Simulation summary

[DFT (PBEsol)] cubic double perovskite WZnBa2O6, under an applied pressure of 4 GPa: minimum optical phonon frequency ω_min at the Γ point (imaginary modes negative) = 106.8 cm^-1, Tr(κL)/3 at 300 K = 5.051 W/(m·K), mean κ_lat of the monoisotopic crystal at T = 300 K = 5.087 W/(m·K)
[r2SCAN meta-GGA] VTiLa2O6 (R-3, #148): density = 6.43 g/cm³, energy of cohesion = 6.87 eV atom⁻¹
[r2SCAN meta-GGA] W2BaP2 (Amm2, #38): density = 7.61 g/cm³, energy above the convex hull of competing phases = 59 meV per atom, energy of cohesion = 5.57 eV atom⁻¹, DOS at the Fermi level = 0.39 per eV per atom
[PBE+D3(BJ)] Sn2TiSSe5 (Cm, #8), two-dimensional (2D) nanosheet, thickness of 2 layers: cleavage energy = 0.4 J m⁻²
[r2SCAN+rVV10] CuCl2 (Pnnm, #58) (remark: the magnetic order is undecided): net magnetic moment μ = 0.0 μB/atom
[r2SCAN meta-GGA] In2Rb2H3 (C2/m, #12): V/N = 26 Å^3/atom
[DFT (PBEsol)] Nb4C3 (Pm-3m, #221): electrical resistivity due to phonon scattering at 300 K along the least resistive direction = 64.13 μΩ cm, ratio of the resistivity along the least conductive direction to that along the most conductive = 1.00, electron-phonon resistivity at 77 K in the Ziman approximation = 11.24 μΩ cm, phonon-limited (1/ρ)(dρ/dT) at T = 300 K = 0.38 % per K, Drude scattering time τ at 300 K = 4.3 fs, Drude plasma frequency ωp from PBEsol = 4.22 eV
[r2SCAN meta-GGA] Ru3ScSi2 (P6/mmm, #191): V/N = 15 Å^3/atom
[DFT-LDA] wurtzite CuI, uniaxial [0001] strain of -0.8%: V/N = 26 Å^3/atom [lab value: unstrained CuI (P63mc): volume 28.51 Å³/atom (diffraction)]
[r2SCAN+rVV10] CuKSb2Se4 (Cmcm, #63): theoretical minimum vertical gap between the valence and conduction bands = 0.21 eV
[r2SCAN meta-GGA] SnAl3Dy2La10 (P4/mmm, #123): spread of SC gap Δ(k) over the FS, r2SCAN = 31 %, intrinsic coherence length ξ0 = 12 nm, r2SCAN London penetration depth λL in the clean limit = 104 nm, λep⟨(ħω)²⟩ with the r²SCAN functional = 111 meV², logarithmic average phonon frequency ω_log in r2SCAN = 6.5 meV
[HSE06 hybrid DFT] Cs5H23 (P3, #143): theoretical minimum vertical gap between the valence and conduction bands = 3.43 eV
[HSE06@PBE] α-GaN, -1.6% isotropic strain within the (11-20) plane: theoretical smallest valence-to-conduction band gap at the same k-point = 3.337 eV [lab value: unstrained GaN (hexagonal, P63mc): band gap 3.5 eV (0 K)]
[HSE06 hybrid DFT] AlLiO2 (R-3m, #166): theoretical energy band gap = 8.1 eV
[DFT (PBEsol)] RuZrAs (P-62m, #189): clean-limit London penetration depth = 102 nm, intrinsic coherence length ξ0 = 8 nm, Fermi-surface variation of the superconducting energy gap Δ = 29 %
[HSE06 hybrid DFT] NaCrSe2 (R-3m): theoretical energy band gap = 1.5 eV